1. TaO4Cl (C2/m): r²SCAN+rVV10 D_calc 5.28 g/cc, formation energy with respect to competing phases 231 meV/atom, cohesive energy (E_coh) 5.16 eV per atom
2. GaKO2 (P212121): DFT (r2SCAN) V/N 15 Å³/atom; vs experiment: GaKO2 (Pbca): volume = 15.07 Å³/atom (diffraction)
3. ZnLi2O2 (Fdd2): DD-RSH-CAM with spin-orbit coupling calculated DD-RSH-CAM direct–fundamental gap difference E_g,dir − E_g 0.00 eV
4. half-Heusler PbAuLa: DFT (r2SCAN) D_calc 10.30 g/cc, formation energy with respect to competing phases -105 meV/atom, cohesive energy (E_coh) 4.27 eV per atom, DOS at the Fermi level 0.01 per eV per atom
5. U2MnO6 (Immm): r²SCAN+rVV10 total magnetic moment per atom 0.0 Bohr magnetons per atom
6. LuTl2Cl5 (P21/m): r²SCAN+rVV10 enthalpy of formation -1.9 eV per atom
7. HfTa2Os2 (I4/mmm): DFT (r2SCAN) D_calc 18.19 g/cc, formation energy with respect to competing phases 33 meV/atom, cohesive energy (E_coh) 8.21 eV per atom, DOS at the Fermi level 0.42 per eV per atom
8. Be9Ni (R3m), no spin: DFT (r2SCAN) V/N 8 Å³/atom
9. Cu2O (Pn-3m), at 5 GPa: DFT (PBEsol) lowest q = 0 optical phonon frequency ν_opt (minus sign if imaginary) 59.44 cm^-1, double refraction (n_e − n_o) 0.000
10. Hg3Te2Cl2 (I213): hybrid DFT (HSE06) calculated energy band gap 2.8 eV; vs experiment: band gap = 2.6 eV
11. Na2N3I (P21/c): DFT (r2SCAN) total magnetic moment per atom 0.0 Bohr magnetons per atom
12. FeK2Se2 (Ibam): DFT (r2SCAN) D_calc 3.35 g/cc, formation energy with respect to competing phases 5 meV/atom, cohesive energy (E_coh) 3.34 eV per atom
13. Hf2FeCaCs2F14 (Amm2): r²SCAN+U D_calc 5.09 g/cc, formation energy with respect to competing phases 13 meV/atom
14. Fe5Ge3O12 (P1): r²SCAN+U D_calc 5.66 g/cc, formation energy with respect to competing phases 32 meV/atom
15. Zr3O (P6322): r²SCAN+rVV10 enthalpy of formation -1.5 eV per atom
16. VCsF4 (P4/mmm): hybrid DFT (HSE06) largest site-resolved magnetic moment 1.51 μ_B, μ_0M 0.00 T, lowest energy among non-FM spin configurations, referenced to FM -10 meV per magnetic atom
17. RbMoO6As (Fddd): DFT (r2SCAN) electron polaron level below the CBM 1.31 eV, stabilization energy due to electron self-trapping 0.43 eV, E_CBM − E_level for an electron self-trapped on molybdenum 1.31 eV
18. Al2Ir5MgB2 (Cmmm): DFT (r2SCAN) enthalpy of formation -0.6 eV per atom
19. FeK2O4 (Pnma): DFT (r2SCAN) enthalpy of formation -1.6 eV per atom; vs experiment: formation enthalpy = -1027 kJ/mol, or -1.521 eV/atom
20. MgCdTe2 (P-4m2): PBE0@PBE calculated direct band gap 2.970 eV
21. BiRa2I (Amm2): r²SCAN+rVV10 D_calc 7.20 g/cc, formation energy with respect to competing phases 122 meV/atom, cohesive energy (E_coh) 3.19 eV per atom, DOS at the Fermi level 0.08 per eV per atom
22. ScYB4 (Pmmm): DFT (PBEsol) B_0 184 GPa
23. Sm2BaO4 (Pnma): DFT (r2SCAN) V/N 17 Å³/atom
24. AlIrCa2 (R3m): DFT (r2SCAN) V/N 29 Å³/atom
25. MoSe2, sheet, two layers, parallel, Se over a hollow: SevenNet-l3i5+D3(BJ) (machine-learned potential) bilayer E_bind per unit area 0.538 J/m2
26. TiZr2HfS8 (Pmm2): hybrid DFT (HSE06) largest atomic spin magnetic moment 0.124 μ_B
27. SnZn2GeN4 (I-42m): DFT (r2SCAN) V/N 12 Å³/atom
28. ε-ZrH2 (I4/mmm): DFT-LDA electronic DOS in a window of about ±0.2 eV centered on the Fermi energy 0.189 states/eV per atom, mean Fermi speed 4.582 10⁵ m/s
29. La4Te3I (C2/m): DFT (r2SCAN) V/N 37 Å³/atom
30. PtCs2C2 (P-3m1): DFT (r2SCAN) effective mass of electrons 0.34 m_0
31. SrPtCd (Pnma): DFT (r2SCAN) enthalpy of formation -0.8 eV per atom
32. In2Se2S (Cc): r²SCAN+rVV10 V/N 28 Å³/atom